Simulation summary

r²SCAN predicts that Tl2BeSnF6 (P1) has a Sn 5p orbital occupancy per atom of 0.9, a centroid of the occupied Sn 5p PDOS (E_VBM = 0) of -3.30 eV, a F 2p orbital occupancy per atom of 5.6 and a centroid of the occupied F 2p PDOS (E_VBM = 0) of -3.65 eV.
r2SCAN+rVV10 shifted to the HSE06 gap gives CuAsO2 (P-1) a computed optical absorption onset relative to Eg of 0.82 eV, an absorption threshold for vertical transitions at α = 10 μm⁻¹ of 3.36 eV, a coefficient of direct absorption for 589 nm light of 0.00 per μm and a maximum theoretical PV efficiency for a 0.5-micrometer-thick absorber (direct absorption only) of 5.0 %.
GGA-PBEsol gives Sc3GeTe2 (P-3m1) an average volume per atom of 23.1 Å3/atom.
r²SCAN predicts that potassium hexafluorotitanate (P-3m1) has an average volume per atom of 14.4 Å3/atom. Experiment gives K2TiF6 (P-3m1) a volume of 14.63 Å³/atom (diffraction).
GGA-PBEsol gives MgTi2Ga (I-4m2) an average volume per atom of 16.6 Å3/atom.
r²SCAN gives Ba2(TeO2)(TeO3) (Pm) (remark: signs depend on the cell's orientation) a piezoelectric stress coefficient e11 of -0.62 C/m², a piezoelectric stress coefficient e12 of -0.05 C/m², a piezoelectric stress coefficient e13 of 0.00 C/m², a piezoelectric stress coefficient e15 of -0.05 C/m², a piezoelectric stress coefficient e24 of 0.30 C/m² and a piezoelectric stress coefficient e26 of -0.56 C/m².
r2SCAN with hybrid band edges predicts that the amorphous Ga0.5Zr0.5O1.5N0.17/GaN insulator-semiconductor interface (remark: a learned potential made the glass; this method failed a lab check: barrier for electrons) has a CBO (Ga0.5Zr0.5O1.5N0.17 − GaN) of 1.41 eV.
r²SCAN gives Pd6GaAl5 (Immm) an absorptive part of the interband relative permittivity at 0.5 eV of 7.7, an absorptive part of the interband relative permittivity at 0.75 eV of 2.3, an absorptive part of the interband relative permittivity at 1 eV of 1.1, an absorptive part of the interband relative permittivity at 1.25 eV of 0.66, an absorptive part of the interband relative permittivity at 1.5 eV of 0.50 and an absorptive part of the interband relative permittivity at 2 eV of 0.83.
HSE gives BPBr6 (Pnma) a computed band-gap energy of 3.92 eV.
HSE gives Ag2HgSiS3Te (Cm) a ΔHf of -0.35 eV atom⁻¹.
r2SCAN+U+rVV10 predicts that K3Tl3NiBr8 (R-3m) has a computed minimum vertical gap between the valence and conduction bands of 2.40 eV and a computed band gap including spin-orbit coupling of 2.27 eV.
r²SCAN predicts that tricalcium disilicate (Ima2) has a mass density of 3.00 g/cm³, a decomposition energy (negative if stable) of 1 meV/atom and an atomization energy per atom of 6.26 eV atom⁻¹. As measured, it has a density of 2.99 g/cm³ (kilchoanite, specific gravity).
LDA predicts that MoAg (P21/m) (remark: doubtful: it includes the strain energy of another functional's geometry) has a ΔHf of 0.39 eV atom⁻¹.
r²SCAN gives V6MoRu (Amm2) a plasma energy ħω_p of 5.48 eV, a root-mean-square Fermi velocity of 3.80 ×10⁵ m/s, a bulk resistivity × electron mean free path of 7.19 ×10⁻¹⁶ Ω m², a plasma frequency along the direction where it is lowest of 5.04 eV, an ωp,max of 6.19 eV and a product of resistivity and electron mean free path along the most favourable axis of 5.94 ×10⁻¹⁶ Ω m².
r2SCAN+rVV10 predicts that Cs3Re3S4I4 (Fm-3m) (evaluated at temperature T = 300 K) has a third-order force as a percentage of the second-order force for classical thermal displacements of 13, a four-phonon percentage of the total scattering rate of heat-carrying phonons of 13 and a coherences' conductivity κC as a percentage of total lattice thermal conductivity of 31.
r2SCAN with spin–orbit coupling predicts that Ba3SrSn2 (Ibam) (remark: The undoped crystal's own electrons and holes change the coefficient by 10 μV/K or more up to 10¹⁸ per cm³ at 300 K, up to 10¹⁹ at 600 K and up to 10²⁰ at 900 K, and the second set's often at heavier doping and lower temperature too. Those values hang on the gap, and on giving electrons and holes the same relaxation time. r2SCAN usually makes a gap too narrow) has a c-axis Seebeck coefficient αc (undoped, T = 300 K) of -102 μV/K, a c-axis Seebeck coefficient αc (undoped, T = 600 K) of 38 μV/K and a c-axis Seebeck coefficient αc (undoped, T = 900 K) of 102 μV/K.
r2SCAN+rVV10 gives glassy silicon aluminum oxynitride (Si0.73Al0.27O1.333N0.354) (remark: a learned potential made the glass) a ρ of 2.62 g/cm³.
HSE06 with spin–orbit coupling predicts that n-type carriers in YMgIn (P-62m) has a Seebeck coefficient (1e+18 cm⁻³ doping, 900 K) of -23 μV/K, a Seebeck coefficient (1e+19 cm⁻³ doping, 900 K) of -24 μV/K, a Seebeck coefficient (1e+20 cm⁻³ doping, 900 K) of -26 μV/K and a Seebeck coefficient (1e+21 cm⁻³ doping, 900 K) of -41 μV/K.
r2SCAN+rVV10 with HSE06 band edges predicts that BiInS3 (P21/m) has a p-type pinning level above the valence band edge of 0.67 eV and an n-type doping limit below the CBM of 0.23 eV.
r2SCAN+rVV10 predicts that MgCdSe2 (Pc) (evaluated at temperature T = 300 K) has a κL,a of 3.9 W m-1 K-1, a κL along b of 2.2 W m-1 K-1 and a lattice thermal conductivity along the c axis of 2.9 W m-1 K-1.
r2SCAN+rVV10 predicts that C22H28Br2N4O2PdS2 (P-1) has a ΔHf of -0.18 eV atom⁻¹.
r²SCAN predicts that LiMgGaF6 (P42nm) has a Vzz at the Li nucleus of -0.049 ×10²¹ V/m², an EFG asymmetry parameter η at the Li site of 0.98, a magnitude of CQ(Li) of 0.047 MHz, a highest NQR transition frequency for Li of 0.027 MHz, a Vzz at the Mg nucleus of 0.53 ×10²¹ V/m² and an EFG asymmetry parameter η at the Mg site of 0.30.
r²SCAN predicts that the Mössbauer hyperfine parameters of 121Sb in CrGeSbO6 (P42nm) has a Sb IS vs. InSb of 8.15 mm/s, a Mössbauer quadrupole coupling of antimony of 2.23 mm/s, a Vzz at the Sb nucleus of -5.10 ×10²¹ V/m² and an EFG asymmetry parameter η at the Sb site of 0.11.
HSE gives KNaRhF6 (P312) a maximum absolute local magnetic moment on Rh (atomic-sphere integration) of 0.64 Bohr magnetons.
r²SCAN predicts that Ga2TeS (P4/mmm) has an average volume per atom of 21.8 Å3/atom.
HSE predicts that a vacancy on the Al sublattice (VAl) in ScAl7N8 (Cm) (Wyckoff position 2a (0.51, 0, 0.01)) (remark: further charges may be stable) has a zero-phonon line for electron capture in charge state -2 of 2.60 eV, a Franck-Condon shift dFC for capture of an electron by a center of charge -2 of 0.65 eV, a mean phonon energy Eph for capture of an electron by the -2 charge state of 76 meV, a lower bound on the HR factor for electron capture at charge -2 of 8.5, a classical barrier for nonradiative electron capture in the -2 charge state of 1.48 eV and a luminescence band maximum for radiative capture of an electron by the defect with charge -2 of 1.95 eV.
r2SCAN shifted to the HSE06 gap gives Gd2USe5 (Pnma) a computed optical absorption onset relative to Eg of 0.01 eV, an absorption threshold for vertical transitions at α = 10 μm⁻¹ of 2.84 eV, a coefficient of direct absorption for 589 nm light of 3.0 per μm and a maximum theoretical PV efficiency for a 0.5-micrometer-thick absorber (direct absorption only) of 27.8 %.
r²SCAN gives MnThSe3 (Cmcm) a total magnetic moment per atom of 0.00 Bohr magnetons per atom.
r²SCAN predicts that potassium lutetium double molybdate (P-3m1) has an E_hull of 21 meV/atom, an atomization energy per atom of 5.86 eV atom⁻¹ and a mass density of 4.03 g/cm³.
r²SCAN predicts that molybdenum trioxide (P63/m) (evaluated at temperature T = 600 K) has a frequency ω at which the normalized cumulative κL reaches 50% of 65 cm^-1 and a frequency ω at which the normalized cumulative κL reaches 90% of 619 cm^-1.
r2SCAN+U gives Mn3(P2O7)2 (P1) a single-crystal elastic constant C45 of 0.4 GPa, a single-crystal elastic constant C46 of 19.4 GPa and a single-crystal elastic constant C56 of -0.2 GPa.
r2SCAN with spin–orbit coupling predicts that electrons in CaIn2O4 (Pnma) has a Seebeck coefficient (1e+18 cm⁻³ doping, 300 K) of -331 μV/K, a Seebeck coefficient (1e+19 cm⁻³ doping, 300 K) of -150 μV/K and a Seebeck coefficient (1e+20 cm⁻³ doping, 300 K) of -41 μV/K.